Simulation summary

crystal	symmetry	case	method	remark	result	measured
Mo2BeO7	C2	-	r2SCAN meta-GGA	-	E_f -2.17 eV/atom	-
3C-SiC	F-43m	uniaxially strained by +2% along [110], zero transverse strain	Vashishta (force field)	-	energy relative to the unstrained structure 4.985 meV per atom; σ_uniaxial (tensile > 0) 7.543 GPa	-
GeBr2	Pmn2_1	-	r2SCAN+rVV10	-	E_f -0.53 eV/atom	-
Sn2BaSeI4	I4/mcm	-	r2SCAN+rVV10	-	electron effective mass for density of states calculations 0.55 m_0; electron effective mass in the lightest direction 0.19 m_0; electron effective mass in the heaviest direction 6.40 m_0; energy separation to the next conduction band at the CBM 0.12 eV; hole density-of-states effective mass 3.31 m_0; effective hole mass m_h* along the direction of smallest mass 0.31 m_0	-
rock-salt AgCl	-	-	GFN1-xTB (tight binding)	-	K_0 63 GPa	bulk modulus = 43.9 GPa
CaAl2Si2-type Mg2BaAs2	P-3m1	-	DFT (PBEsol)	-	atomic volume 26.5 Å³ per atom	-
half-Heusler NiScSb	-	-	DFT (PBEsol)	-	E_f -0.95 eV/atom	-
Ni2LaP2	I4/mmm	-	DFT (PBE)	-	atomic volume 15.6 Å³ per atom	volume = 15.47 Å³/atom (diffraction)
WTaSe2S2	P-6m2	-	r2SCAN meta-GGA	-	formation energy ΔE_cp relative to the most competing phases 18 meV per atom; electronic DOS g(E_F) 0.45 per eV per atom	-
Pd	Fm-3m	-	DFT (PBE)	-	elastic stiffness c11 247.2 GPa; elastic stiffness c12 106.2 GPa; elastic stiffness c13 154.3 GPa; elastic stiffness c33 194.8 GPa	C11 = 227 GPa (fcc, 300 K), C12 = 176 GPa (single crystal, 300 K)
ordered Mg0.5Zn0.5O (110) surface	P4/mmm	8.6 Å thick film	DFT (PBE)	-	computed E_g^dir 2.503 eV	Mg0.5Zn0.5O (alloy, P63mc): band gap = 4.5 eV (film)
KH	Fm-3m	lattice fixed to that of RbH	GW (G₀W₀@PBE)	-	computed E_g^dir 5.983 eV	-
rock-salt CsF	Fm-3m	at 4 gigapascals	GLLB-SC	-	average electron effective mass 0.58 m_0	-
cubic SnBaO3	-	-	r2SCAN meta-GGA	-	computed min. direct gap 2.05 eV	smallest direct gap = 3.57 eV (cubic perovskite, single crystal, 300 K, STEM-EELS)
hcp Cd	P6_3/mmc	at 2 gigapascals	r2SCAN meta-GGA	-	minimum optical phonon frequency ω_min at the Γ point (imaginary modes negative) 43.33 cm⁻¹	-
LaCuGe2	Cmcm	(110) surface	r2SCAN meta-GGA	-	electron work function 2.90 eV	-
BaBOF3	P4_12_12	-	r2SCAN meta-GGA	-	volumetric mass density 4.81 g/cm³	-
Bi2AgLu	P4/nmm	-	anisotropic Eliashberg theory in PBEsol	-	anisotropic Eliashberg T_c 0.0 K	-
RuPo2	P2_1/m	-	r2SCAN+rVV10	-	E_f -0.04 eV/atom	-
Cu2AgNi	P4mm	-	EAM (force field)	doubtful: it relaxed to a cell whose proportions differ from the given one's by over 8%	atomic volume 13.3 Å³ per atom	-
Si, doped with 10^20.4 cm⁻³ Ga and 10^20 cm⁻³ Sn, grown at 1200 °C with 10^−3 bar of hydrogen	-	-	HSE (25% exact exchange in Si, 33% in Ge)	-	E_A − E_V 0.0513 eV	-
TiHfSr2O6	I4/m	-	LDA+U	-	average electron effective mass 0.72 m_0	-
ordered Hg0.5Zn0.5Se	R3m	-	PET-OMAD-S (machine-learned potential)	-	atomic volume 25.4 Å³ per atom	-
ordered AlAs0.75P0.25	P-43m	-	HSEsol	doubtful: it includes the strain energy of another functional's geometry	ΔE_mix vs. F-43m AlP and F-43m AlAs 4.870 meV per atom	-